We ran optB88-vdW on tetragonal FeCo₂Pt (No. 123) and found that its magnetic moment is 1.60 μ_B/atom.
When Ho2Mn2O7 (Fd-3m) is measured, the saturation moment per atom is 1.218 μB (powder, 5 K, magnetization versus field). When cubic Ho₂Mn₂O₇ (No. 227) is calculated with DFT-r2SCAN (remark: 4f moments left out), the magnetic moment is 0.55 μ_B/atom.